DFT results

| crystal | symmetry | case | theory | remark | result | experiment |
|---|---|---|---|---|---|---|
| cubic ordered Mg0.125Cd0.875Te | F-43m, no. 216 | Te-on-Cd antisite, site multiplicity 4, Wyckoff letter b, coordinates 0.5, 0.5, 0.5 | r2SCAN+rVV10 with HSE06 band edges | - | emission linewidth at 300 K for electron capture by the +1 charge state 0.32 eV | - |
| orthorhombic Ga3SiY3 | Imm2, no. 44 | - | r²SCAN | - | bulk modulus K 80 GPa | - |
| hexagonal FeGe | P6/mmm | -3.6% uniaxial strain along [1-100], other dimensions held | PBEsol+DMFT | - | largest lasting magnetic moment of any d shell in the paramagnetic regime 1.391 μB; largest instantaneous d-shell magnetic moment 2.074 μB | - |
| RbSnF3 | Pmmn | - | r2SCAN+rVV10 | - | intralayer electron effective mass 0.58 mₑ; electron density-of-states effective mass 2.8 mₑ; CB effective density of states at 300 K 1.2e+20 per cm³; energy separation to the next conduction band 0.00 eV; effective mass of a hole (m*_h) 2.7 mₑ; m_h* (∥ layers) 1.8 mₑ | - |
| Kr | Fm-3m | - | HSE06+BSE | - | ground-state direct-exciton binding energy 2.019 eV; lowest dipole-allowed exciton energy 6.632 eV; refractive index n at 589 nm with electron-hole interaction 1.479 | Kr (solid, Fm-3m): exciton binding energy 1.5 eV (single crystal, n=1 Frenkel exciton), refractive index 1.346 (at 546.1 nm, solid at the triple point) |
| orthorhombic Co6Fe5Ge | Immm, no. 71 | - | r²SCAN | - | smallest principal value of the plasma frequency tensor 4.58 eV; free-carrier plasma frequency along the direction where it is highest 5.49 eV; Drude plasma frequency for E ∥ a 5.21 eV; unscreened plasma frequency along b 5.49 eV; c-axis plasma frequency 4.58 eV; r.m.s. velocity on the Fermi surface 6.64 10⁵ m/s | - |
| NaHF2 | R-3m | - | N12 | - | average volume per atom 11.7 Å³/atom | volume 11.98 Å³/atom (diffraction) |
| Zr6PdSb2 | P-62m | - | r²SCAN | - | ρλ along the worst axis 53.8 ×10⁻¹⁶ Ω m² | - |
| triclinic Br6In2KTi | P-1, no. 2 | - | r2SCAN+U+rVV10 | - | saturation magnetisation μ_0M_s 0.035 T | - |
| tetragonal Fe8Ga | I4/mmm, no. 139 | - | PET-OMat-S (machine-learned potential) | - | lowest optical-branch frequency at the BZ center (negative for an imaginary mode) 109.7 cm-1 | - |
| L21 AlMn2Ti | - | neutral Ti-on-Al antisite, 32-atom simulation cell | r2SCAN+rVV10 | doubtful | electronic density of states near the Fermi level (within about 0.4 eV) 0.595 states/eV per atom; spin polarization near the Fermi level -41.97 %; net spin magnetic moment per cell 23.61 μB; largest local spin magnetic moment μ_spin 2.260 μB | - |
| tetragonal Au3CaLa2 | P4/mmm, no. 123 | - | r²SCAN | - | dip position in the reflection spectrum 410 nm; reflectance at the dip minimum 22 % | - |
| orthorhombic NbP2V | Pmc21, no. 26 | - | N12 | - | ΔH_f -1.01 eV/atom | - |
| Ba5BiAt5 | C2/m | - | r2SCAN+rVV10 | - | At 6p orbital occupancy per atom 5.7; band center ε_6p − E_F of occupied At states -4.95 eV | - |
| tetragonal AlAm2O6Ta | I4/m, no. 87 | - | r²SCAN | - | size of the Ta NMR quadrupolar coupling C_Q 36.5 MHz; frequency of the uppermost Ta NQR line 7.83 MHz | - |
| tetragonal Ag2Ba2In | P4/mbm, no. 127 | - | r²SCAN | - | ΔH_f -0.32 eV/atom | - |
| hexagonal Laves phase CaMg2 | - | - | r²SCAN | - | u_rms,∥c(Ca, 298 K) 0.119 Å; square root of the mean-square displacement (MSD) of Ca along an axis normal to c at 298 K 0.120 Å; u_rms,∥c(Mg, 298 K) 0.120 Å; square root of the mean-square displacement (MSD) of Mg along an axis normal to c at 298 K 0.122 Å | - |
| Al6P5As | C222 | - | r²SCAN | - | ΔH_f -0.73 eV/atom | - |
| Li2CaGeCl6 | C2/c | - | r2SCAN+rVV10 | - | effective mass of electrons 2.40 mₑ | - |
| monoclinic AgInSe3Zn | Cm, no. 8 | electron trapped by its own lattice distortion | r2SCAN+rVV10 | no self-trapped carrier was found | E_trap 0.00 eV | - |
| monoclinic AuBaSe3Y | C2/m, no. 12 | - | HSE06 | - | computed smallest direct band-gap energy E_g,dir 2.50 eV; computed band-gap energy (incl. SOC) 2.43 eV | - |
| rhombohedral Ag2Sc3Zn7 | R-3m, no. 166 | - | r²SCAN | - | ΔH_f -0.29 eV/atom | - |
| monoclinic Cr3Te4 | - | - | r²SCAN | - | total magnetic moment per atom 1.43 μ_B/atom | saturation moment per atom 0.857 μB (approximate, printed per Cr atom) |
| V5Mn2Zn3 | Pmm2 | - | r²SCAN | - | average volume per atom 13.6 Å³/atom | - |